Simulation summary

compound	symmetry	system	lab value	theory	remark	result
CsZr8Ga2Si4As2	Cmmm	-	-	a learned potential, on a structure that the potential relaxed and DFT didn't	-	MLIP formation energy (MLIP-relaxed structure, no DFT relaxation) -0.924 eV/atom; ML-potential decomposition energy (negative if stable, structure relaxed by the potential and not by DFT) 10 meV per atom
MgZr2Au	P4mm	-	-	r2SCAN	-	bare intraband plasma frequency ħω_p 3.95 eV; lowest of the three principal unscreened plasma energies 3.85 eV; energy of the lowest-lying plasmon 13.21 eV; plasmonic quality factor −ε1/ε2 at 633 nm 0.27; solar absorptance αs (opaque) 38 %; visible light transmittance of a 10 nm film 20 %
CsAu3Se2	P-3m1	-	volume = 29.64 Å³/atom (diffraction)	rev-vdW-DF2	-	volume 30 A^3/atom
CH7P7S4	Pc	-	-	r2SCAN+D3(BJ)	-	ΔEf 0.0 eV/atom
Y4RhTe2S	P2/m	-	-	r2SCAN+rVV10	-	bare intraband plasma frequency ħω_p 2.76 eV; lowest of the three principal unscreened plasma energies 2.35 eV; energy of the lowest-lying plasmon 15.14 eV; solar absorptance αs (opaque) 61 %; visible light transmittance of a 10 nm film 46 %; hyperbolic spectral bandwidth Δ(ħω) 0.00 eV
Ba2MnZrTe5	Cmc2_1	-	-	r2SCAN+rVV10	-	stiffness coefficient c44 13.5 GPa; stiffness coefficient c55 27.7 GPa; stiffness coefficient c66 21.5 GPa
benitoite-type BaSnSi3O9	-	point defect N_O, Wyckoff site 6k, x = 0.42, y = 0.28, z = 0.25	-	DD-RSH-CAM	-	acceptor ionization energy (0/−) 4.58 eV; Ec − ε(0/−) 3.74 eV
C22H30N2O12	P-1	-	-	r2SCAN+rVV10	-	dNN(H–O) 0.98 Å; dNN(C–H) 1.08 Å; dNN(H–N) 1.08 Å; dNN(C–O) 1.23 Å; dNN(C–C) 1.39 Å
C14H4S12	P2_1	-	-	HSE06+D3	-	min. S–1NN distance 1.730 Å; distance from S to its farthest first-shell neighbor 1.752 Å
Zr4Al3C6	P6_3/mmc	-	-	r2SCAN	-	shear modulus μ 167 GPa; modulus of elasticity 396 GPa
Fe2Co3Pt4	C2/m	(001)-oriented surface, 7.5 Å thick film	-	r2SCAN	-	D(E) averaged from about 0.2 eV below to about 0.2 eV above EF 0.617 states/eV per atom; spin polarisation of the electronic states near the Fermi level -58.71 %; largest atomic spin magnetic moment 3.340 μ_B
TlCu2MnCl8	P-1	-	-	r2SCAN+U+rVV10 shifted to the HSE06 gap	-	static refractive index n(0) 2.07; high-frequency relative permittivity 4.30; n at 589 nm 2.26; birefringence Δn at long wavelengths 0.264; birefringence at 589 nm 0.552; optical absorption edge at 1 μm⁻¹ (direct transitions only) 1.76 eV
Ti4Ta2Mo	P-1	-	-	r2SCAN	-	principal EFG component Vzz at the Ta site -7.11 ×10²¹ V/m²; tantalum electric field gradient (EFG) asymmetry parameter 0.41; magnitude of the Ta quadrupole coupling constant 545 MHz; highest nuclear quadrupole resonance frequency of tantalum 115 MHz; principal EFG component Vzz at the Mo site 5.88 ×10²¹ V/m²; molybdenum electric field gradient (EFG) asymmetry parameter 0.86
AlN	F-43m	point defect Mg_Al, optimal growth conditions for forming the defect	-	r2SCAN with HSE06 band edges	further charges may be stable	ΔEf(q = 0) with the Fermi energy at the VBM 2.28 eV; ΔEf(q = -1) with the Fermi energy at the VBM 3.59 eV
Ca5Au4Mg	P4/mmm	-	-	PBEsol	-	volume 24 A^3/atom
ordered Ba0.5Sr0.5SnS2	P2/m	-	-	evGW0@r2SCAN	-	theoretical minimum direct band gap 1.874 eV